Sc₄Ag₂LiAl (space group R3̄m) was studied in DFT-HSE06, where its volume equals 20.2 Å³ per atom.
CuBiOTe (space group P4/nmm) (-1.5% uniaxial strain along [100]) was studied in DFT-r2SCAN, where its lattice constant c equals 9.704 Å, its density equals 8.889 g/cm³, its mean distance to the nearest neighbour equals 2.488 Å, its shortest distance from O to its first shell of neighbours equals 2.336 Å, its longest distance from O to its first shell of neighbours equals 2.356 Å and its mean transverse strain equals 0.472 %. Experiment gives unstrained CuBiOTe (P4/nmm) a = 4.035, c = 9.516 Å (polycrystal, X-ray diffraction).
Li on Zn's site in Hg2ZnS3 (space group Cmc21) (in the growth that favours it most) was studied in r²SCAN with HSE06 band edges, where its formation energy with Fermi level in mid gap equals 0.38 eV.
Within DFT-r2SCAN, Mg₆PdIn (space group P4/mmm) is found to have a width of hyperbolic range of 0.00 eV and a mean interband ε2 from 800 to 2500 nm of 52.
rubidium iodide (100) on top of strontium oxide (100) was studied in r²SCAN+rVV10 with HSE06 band edges, where its valence offset (film less substrate) equals -0.909 eV and its conduction offset (film less substrate) equals -1.08 eV.
Within HSE06 + SOC, holes in ordered Ba₀.₅Sr₀.₅AgP (space group P3̄m1) is found to have a Seebeck coefficient at 900 K (doping 1e+18 per cm³) of 321 μV/K, a Seebeck coefficient at 900 K (doping 1e+19 per cm³) of 328 μV/K and a Seebeck coefficient at 900 K (doping 1e+20 per cm³) of 155 μV/K.
Within DFT-r2SCAN, Na2Ba(SeO3)2 (space group P-1) is found to have an energy above hull of 65 meV/atom, a cohesive energy of 4.12 eV/atom and a density of 3.90 g/cm³.
Within HSEsol, Pb₃MnBi₂O₉ (space group P3̄m1) (on the lattice of Ba3MnBi2O9) is found to have a net moment of 0.22 μB per atom.
Within DFT-HSE06, the GaGeO₃(0001) surface (space group P3̄1m) (outermost layer Ge, subsurface 3 O, from the bulk band edges) is found to have a surface electron affinity of 3.02 eV.
LuNi₄As₂ (space group P4₂/mnm) was studied in DFT-r2SCAN, where its unscreened plasma energy of free electrons equals 3.01 eV, its least unscreened plasma energy over polarisations equals 2.58 eV, its lowest plasmon equals 18.42 eV, its plasmonic quality −ε1/ε2 at 633 nm equals 0.13, its sunlight absorbed by an opaque piece equals 43 % and its daylight through a 10 nm film equals 34 %.
Within the RPA on the bulk modulus (on r²SCAN's orbitals), Cu2Ga2Te3Se (space group C2) is found to have a bulk modulus by the RPA of 58.8 GPa.
Ba5Pt2O9 (space group P321) was studied in DFT-r2SCAN, where its volume equals 16.7 Å³ per atom.
SrFeAl₉ (space group P6₃/mmc) was studied in DFT-r2SCAN (remark: metallic, and in good metals electrons carry most of the heat), where its bulk over shear modulus equals 2.06, its longitudinal sound speed equals 6.22 km/s, its transverse sound speed equals 3.38 km/s, its mean sound speed equals 3.77 km/s, its Debye temperature equals 429 K and its minimum lattice thermal conductivity equals 1.1 W/(m K).
clinopyroxene ZnSiO3 (space group C2/c) was studied in DFT-HSE06, where its theoretical band gap equals 5.55 eV.
The (111) surface of YNiCu (space group Pmma) (no spin) was studied in DFT-r2SCAN, where its work function equals 3.61 eV.
Within DFT-r2SCAN, U₂RuPt₃Si₄ (space group P4̄m2) is found to have a plasma frequency of 1.40 eV, a rms Fermi velocity of 2.10 ×10⁵ m/s, a resistivity times mean free path of 57.5 ×10⁻¹⁶ Ω m², a lowest plasma frequency of 1.15 eV, a highest plasma frequency of 1.51 eV and a resistivity times mean free path along best axis of 50.4 ×10⁻¹⁶ Ω m².
cubic SrTiO3 (space group Pm-3m) was studied in an optimally tuned hybrid (PBE-based, with a spin-orbit correction), where its theoretical excess of the least direct gap over the band gap, by the optimally tuned hybrid equals 0.34 eV.
Within r²SCAN+DMFT at 600 K with a fixed double counting, paramagnetic, CrFeB2 (space group Pmc21) (double counting: fixed, bands: r2scan, kelvin: 600) is found to have a paramagnet's gap by DMFT of 0.0 eV, a paramagnet's largest lasting local moment along one axis by DMFT of 0.87 μB and a largest instantaneous local moment along one axis by DMFT of 1.90 μB.
Within DFT-r2SCAN, Cd2Sb2O7 (space group Fd-3m) is found to have a volume of 12.4 Å³ per atom.
the ordered Mg₀.₄Cd₀.₂Zn₀.₄Se(423̄) surface (space group C2) was studied in DFT-r2SCAN, where its surface energy equals 0.45 J/m².
Within DFT-r2SCAN, YScIn₂N₄ (space group P4̄2m) is found to have a density of 5.468 g/cm³, a mean distance to the nearest neighbour of 2.144 Å, a lattice constant a of 5.069 Å, a lattice constant c of 4.958 Å, a mean distance from Sc to its 4 nearest neighbours of 2.108 Å and a mean distance from In to its 4 nearest neighbours of 2.187 Å.
Within DFT-r2SCAN, InGaS₃ (space group Cc) is found to have a density of 3.79 g/cm³, an energy above competing phases of 36 meV/atom and a cohesive energy of 3.58 eV/atom.
Within DFT-r2SCAN, Zr₅Ru₆In (space group Immm) is found to have an absorption of a small sphere in water (400 to 700 nm) of 8.6 μm²/μm³ and an absorption of a small sphere in water (700 to 1350 nm) of 3.8 μm²/μm³.
Within DFT-r2SCAN, MgPd7Se2 (space group I4/mmm) is found to have an interband ε2 (0.5 eV) of 48, an interband ε2 (0.75 eV) of 37, an interband ε2 (1 eV) of 32, an interband ε2 (1.25 eV) of 36, an interband ε2 (1.5 eV) of 32 and an interband ε2 (2 eV) of 22.